Simulation summary

scheelite-type HfSiO4 (I41/a) was studied in r2SCAN, where its computed smallest valence-to-conduction band separation at the same k-point equals 5.59 eV.

Sc2ZnIn (P4/mmm, No. 123) was studied in r2SCAN, where its electronic density of states at the Fermi level N(EF) equals 0.72 per eV per atom.

Within rev-vdW-DF2, SiSb4Te7 (P-3m1, No. 164) (-1.2% isotropic strain within the (0001) plane) is found to have a mean atomic volume of 30.9 Å³/atom.

Within r2SCAN+rVV10, CaFe2O4-type BaDy2S4 (remark: without LO-TO splitting) is found to have a top zone-centre optical mode of 332 1/cm.

ZrNiRu2B (P4/mmm, No. 123) was studied in r2SCAN (remark: metallic, and in good metals electrons carry most of the heat), where its Pugh's ratio B/G equals 1.96, its speed of sound (longitudinal) equals 6.53 km s⁻¹, its transverse elastic wave velocity vt equals 3.60 km s⁻¹, its Debye velocity equals 4.01 km s⁻¹, its Debye temperature (ΘD) equals 506 K and its minimum lattice thermal conductivity equals 1.4 W/(m·K).

Within PBEsol, Lu2SbTe (R3m, No. 160) is found to have a lowest optical phonon frequency at Γ (imaginary shown as negative) of 91.62 1/cm, an ab-plane electron-phonon resistivity at 300 K of 40.23 μΩ-cm, a ρph(300 K) along c of 118.2 μΩ-cm, an electron-phonon interaction constant lambda of 0.389 and an electron mean free path (EMFP) at 300 K of 4.526 nm.

cubic TiN (100) covered by cubic Mo3Ga (100) was studied in r2SCAN+rVV10, where its interface separation energy equals 2.51 J/m², its smallest cross-interface atomic separation equals 2.04 Å and its ΔΦ (Mo3Ga relative to TiN) equals 1.29 eV.

Cd2GeSiP4 (I-4) was studied in HSE06, where its computed smallest valence-to-conduction band separation at the same k-point equals 2.08 eV and its computed Eg^SOC equals 2.07 eV.

Within r2SCAN, Zr2IrAl (P2_1/m, No. 11) is found to have a bulk elastic modulus of 129 GPa.

Within r2SCAN with spin–orbit coupling, Cs3GdV2O8 (P-3m1, No. 164) is found to have a spin-only saturation magnetization μ₀M_s of 0.30 T.

Within r2SCAN, Rb2Al2Sb2O7 (P-3m1, No. 164) is found to have a modulus of rigidity of 26.2 GPa, an elastic modulus of 67.1 GPa, a Poisson ratio of 0.28, a ρ_calc of 4.10 g/cm^3, a bulk modulus B of 43.8 GPa and an AU of 2.6.

The point defect Ta(i) in wolframite indium tantalate (P2/c, No. 13) (at the allowed chemical potentials that minimize its formation energy) was studied in r2SCAN with HSE06 band edges (remark: further charges may be stable), where its formation energy (charge -1, Fermi level at VBM) equals 12.17 eV.

Ti2Pt3Si4 (Cmce, No. 64) was studied in r2SCAN, where its electronic density of states at the Fermi level N(EF) equals 0.44 per eV per atom.

BaCdOS (P63mc) was studied in r2SCAN+D3(BJ)-ATM, where its computed minimum direct energy gap equals 2.432 eV.

La5Mg2In (I4/mmm, No. 139) was studied in r2SCAN, where its mean atomic volume equals 32.5 Å³/atom.

Within r2SCAN, InGa3N4 (P3m1) (at 600 K) is found to have a frequency ω at which the normalized cumulative κL of 100 nm grains reaches 50% of 147 1/cm and a frequency ω at which the normalized cumulative κL of 100 nm grains reaches 90% of 227 1/cm.

Sr2Mn(OH)6 (P21/c) was studied in r2SCAN+U, where its mean atomic volume equals 9.9 Å³/atom. As measured, it has a volume of 9.65 Å³/atom (298 K, diffraction).

Within r2SCAN with HSE06 band edges, Mg on Ga's site in InGa7O12 (P-1) (site 2i at 0.28 0.04 0.04, in the growth that favours it most) (remark: further charges may be stable) is found to have a defect formation energy at mid-gap of 1.11 eV.

Within r2SCAN, NaTaWN4 (P-1, No. 2) is found to have a ΔEf of -0.73 eV per atom.

Within r2SCAN+rVV10, Tl2BeBr4 (P2_1/m, No. 11) is found to have a maximum phonon wavenumber of 521 1/cm, a highest zone-center longitudinal optical phonon frequency of 521 1/cm, a phonon band center of 131 1/cm, a Debye temperature from the mean phonon frequency of 251 K, a largest phonon band gap of 254 1/cm and a zero-point vibrational energy of 24.4 meV per atom.

PtGaO4 (I41md) was studied in Meep, on r2SCAN, where its wire-grid polarizer extinction ratio at 365 nm equals 7.9 dB and its wire-grid polarizer transmittance at 365 nm equals 82 %.

YMn3Al4O12 (Im-3) was studied in r2SCAN+U, where its modulus of rigidity equals 149 GPa, its elastic modulus equals 368 GPa, its Poisson ratio equals 0.23, its ρ_calc equals 4.98 g/cm^3, its bulk modulus B equals 229 GPa and its AU equals 0.01.

Cs2Sc2ZrSe6 (C2/m) was studied in r2SCAN+rVV10, where its principal EFG component Vzz at the Cs site equals -13.8 ×10²¹ V/m², its Cs quadrupolar asymmetry parameter ηQ equals 0.00, its size of the Cs NMR quadrupolar coupling CQ equals 1.14 MHz, its highest NQR transition frequency for Cs equals 0.245 MHz, its principal EFG component Vzz at the Sc site equals -0.22 ×10²¹ V/m² and its Sc quadrupolar asymmetry parameter ηQ equals 0.12.

YCuTl5 (P4/mmm, No. 123) was studied in r2SCAN, where its density of states within about 0.2 eV of the Fermi energy equals 0.502 states/eV per atom.